DFT results

Compound, Symmetry, Functional, Remark, Result, experiment
YRh3Ge2, #74, DFT (r2SCAN), -, 4p-projected electron count per Ge site in the occupied bands 2.8; occupied Ge 4p band centre relative to E_F -4.24 eV, -
Ti2Ga, P63/mmc, r2SCAN+D4, -, formation enthalpy -0.5 eV/atom, "formation enthalpy -117 kJ/mol (powder, 298 K, direct synthesis calorimetry)"
gold monosulfide (AuS), #15, DFT (r2SCAN), -, 5d-projected electron count per Au site in the occupied bands 9.4; occupied Au 5d band centre relative to E_F -4.44 eV; 3p-projected electron count per S site in the occupied bands 4.6; occupied S 3p band centre relative to E_F -4.36 eV, -
Ra3BaO4, Cmmm, optPBE-vdW, without LO-TO splitting, highest optical phonon frequency at Γ 368 cm-1, -
TaCuAu, #187, DFT (r2SCAN), -, ε_2^inter(0.5 eV) 12; ε_2^inter(0.75 eV) 13; ε_2^inter(1 eV) 17; ε_2^inter(1.25 eV) 21; ε_2^inter(1.5 eV) 33; ε_2^inter(2 eV) 38, -
LaBN2, #2, DFT (r2SCAN), -, "theoretical smallest direct band-gap energy E_g,dir 2.65 eV", -
In3AsSe2S, Pmn21, hybrid DFT (HSE06), or more, largest principal hole effective mass (HSE06) 50 m0, -
LaCoCuGa2, #129, DFT (r2SCAN), -, volume 18 Å³ per atom, -